{"compound": "triclinic C14H20N6O8S2Zn", "space_group": "P-1", "method": "HSE06", "theoretical smallest direct band-gap energy Eg,dir [eV]": 2.87, "theoretical electronic band gap Eg with SOC included [eV]": 2.84}
{"compound": "Ti2Si2O7", "space_group": "C2/m", "method": "HSE06", "theoretical smallest direct band-gap energy Eg,dir [eV]": 3.18, "D_calc [g cm⁻³]": 3.62, "decomposition energy ΔEd (compound minus competing phases) [meV per atom]": 22}
{"compound": "monoclinic Hg3S4Tl2", "space_group": "C2/c", "system": "using the r2SCAN-rVV10 relaxed structure", "method": "HSE06 with spin-orbit coupling", "theoretical smallest direct band-gap energy Eg,dir [eV]": 2.25}
{"compound": "NaPrW2O8", "space_group": "C2/m", "method": "HSE06", "remark": "4f levels left out", "theoretical smallest direct band-gap energy Eg,dir [eV]": 5.21, "theoretical electronic band gap Eg with SOC included [eV]": 5.15, "theoretical direct gap Eg,dir with spin-orbit coupling included [eV]": 5.15}
{"compound": "trigonal BaCN2", "space_group": "P3_121", "method": "HSE06", "theoretical smallest direct band-gap energy Eg,dir [eV]": 4.34, "theoretical electronic band gap Eg with SOC included [eV]": 4.24}
{"compound": "triclinic GeLi2O4Rb2", "space_group": "P-1", "method": "HSE06", "theoretical smallest direct band-gap energy Eg,dir [eV]": 5.37}
{"compound": "Cs2Ag2UTe4", "space_group": "C2/m", "method": "HSE06", "theoretical smallest direct band-gap energy Eg,dir [eV]": 1.59}
{"compound": "tetragonal AuGaMg2Se4", "space_group": "I-42m", "method": "r2SCAN+rVV10", "theoretical smallest direct band-gap energy Eg,dir [eV]": 1.36, "theoretical electronic band gap Eg with SOC included [eV]": 1.29}
{"compound": "orthorhombic O4PaSr2", "space_group": "Pbam", "method": "HSE06", "theoretical smallest direct band-gap energy Eg,dir [eV]": 1.16}
{"compound": "orthorhombic BaGd2Te4", "space_group": "Pnma", "method": "HSE06", "theoretical smallest direct band-gap energy Eg,dir [eV]": 1.46, "theoretical electronic band gap Eg with SOC included [eV]": 1.27}
{"compound": "trigonal KO8PaV2", "space_group": "P-3m1", "method": "r2SCAN", "theoretical smallest direct band-gap energy Eg,dir [eV]": 3.54, "theoretical electronic band gap Eg with SOC included [eV]": 3.39}
{"compound": "monoclinic CeGeSe4Tl2", "space_group": "P2/m", "method": "HSE06", "theoretical smallest direct band-gap energy Eg,dir [eV]": 0.88, "theoretical electronic band gap Eg with SOC included [eV]": 0.76, "theoretical direct gap Eg,dir with spin-orbit coupling included [eV]": 0.76}
{"compound": "orthorhombic Bi2IInSe4", "space_group": "Cmcm", "method": "HSE06", "theoretical smallest direct band-gap energy Eg,dir [eV]": 1.82}
{"compound": "monoclinic CaHfNa2O4", "space_group": "P2/m", "method": "HSE06", "theoretical smallest direct band-gap energy Eg,dir [eV]": 5.34, "theoretical electronic band gap Eg with SOC included [eV]": 5.34, "theoretical direct gap Eg,dir with spin-orbit coupling included [eV]": 5.34}
{"compound": "orthorhombic AgKO2", "space_group": "Pmmm", "method": "HSE06", "theoretical smallest direct band-gap energy Eg,dir [eV]": 2.75, "theoretical electronic band gap Eg with SOC included [eV]": 2.27}
{"compound": "CdZnTeSe", "space_group": "Cc", "method": "HSE06", "theoretical smallest direct band-gap energy Eg,dir [eV]": 1.77, "theoretical electronic band gap Eg with SOC included [eV]": 1.58, "theoretical direct gap Eg,dir with spin-orbit coupling included [eV]": 1.58}
{"compound": "monoclinic BaMnO8S2", "space_group": "C2/m", "method": "r2SCAN+U", "theoretical smallest direct band-gap energy Eg,dir [eV]": 5.02}
{"compound": "monoclinic Ca2K3O6Sb", "space_group": "C2/m", "method": "HSE06", "theoretical smallest direct band-gap energy Eg,dir [eV]": 4.71, "theoretical electronic band gap Eg with SOC included [eV]": 4.51, "theoretical direct gap Eg,dir with spin-orbit coupling included [eV]": 4.71}
{"compound": "orthorhombic Ag8Ba2S7", "space_group": "Pmn2_1", "method": "HSE06", "theoretical smallest direct band-gap energy Eg,dir [eV]": 2.05, "theoretical electronic band gap Eg with SOC included [eV]": 1.93}
{"compound": "MgAl2O4 spinel", "space_group": "Fd-3m", "method": "GW (G₀W₀@r2SCAN)", "theoretical smallest direct band-gap energy Eg,dir [eV]": 8.74, "spectral weight of the quasiparticle peak at the VBM": 0.82, "CBM quasiparticle weight Z": 0.87}
{"compound": "AgIn5Se8", "space_group": "P-42m", "method": "HSE06", "theoretical smallest direct band-gap energy Eg,dir [eV]": 1.25, "theoretical electronic band gap Eg with SOC included [eV]": 1.18, "experimental value": "band gap 1.1 eV (polycrystal, UV-vis absorption edge)"}
{"compound": "BaNdSn2S6", "space_group": "Pmc21", "method": "HSE06", "remark": "4f levels left out", "theoretical smallest direct band-gap energy Eg,dir [eV]": 0.97, "theoretical electronic band gap Eg with SOC included [eV]": 0.97, "theoretical direct gap Eg,dir with spin-orbit coupling included [eV]": 0.97}
{"compound": "8H-BaMnO3", "space_group": "P6_3/mmc", "method": "HSE06", "theoretical smallest direct band-gap energy Eg,dir [eV]": 3.56}
{"compound": "tetragonal Cs3I5Mn", "space_group": "I4/mcm", "method": "HSE06", "theoretical smallest direct band-gap energy Eg,dir [eV]": 4.17, "theoretical electronic band gap Eg with SOC included [eV]": 3.90}